DFT results

compound; space group; case; observed; method; γ [mJ/(mol K²)]
TaIr2; -; (010)-oriented film, ≈12 Å thick, Ir → Rh substitution at the outermost Ir sites; -; PBEsol+DMFT; 4.023
FeIr3; No. 194; keeping the MoIr3 lattice; -; PBEsol+DMFT; 32.196
Ti2CoAl5; P4/mmm; -; -; PBEsol+DMFT; 20.768
Ti2Ir2Zn; No. 127; keeping the Hf2Ir2Zn lattice; -; PBEsol+DMFT; 9.615
RhNi3Cu4; No. 139; pressure: 20 GPa; -; PBEsol+DMFT; 57.280
LaCoNi; Imma; -; -; PBEsol+DMFT; 11.052
PdSnSe2; R-3m; (11-20) surface, 3.9 Å film; -; PBEsol+DMFT; 4.644
Pt2Ni2GeSi; P4mm; -; -; PBEsol+DMFT; 1.710
La2CoNiCu2Si4; P4mm; -; -; PBEsol+DMFT; 11.37
kotulskite (PdTe); No. 194; -2.4% isotropic strain within the (10-10) plane; PdTe (P63/mmc): Sommerfeld coefficient = 6.3 mJ/(mol K²) (below 10 K, from the heat capacity, on a polycrystal); PBEsol+DMFT; 2.296
PdGeSe4; No. 10; +1% isotropic strain within the (100) plane; -; PBEsol+DMFT; 2.640
VZn2Al; No. 123; -; -; PBEsol+DMFT; 4.236
ZrNi2Si2; No. 139; -; -; PBEsol+DMFT; 6.340
TaNbVWTe8; No. 8; +4.5% isotropic strain within the (100) plane; -; PBEsol+DMFT; 52.74
Ti2AgAl3; No. 65; -; -; PBEsol+DMFT; 9.888
Ti2Al2N; No. 166; -; -; PBEsol+DMFT; 6.985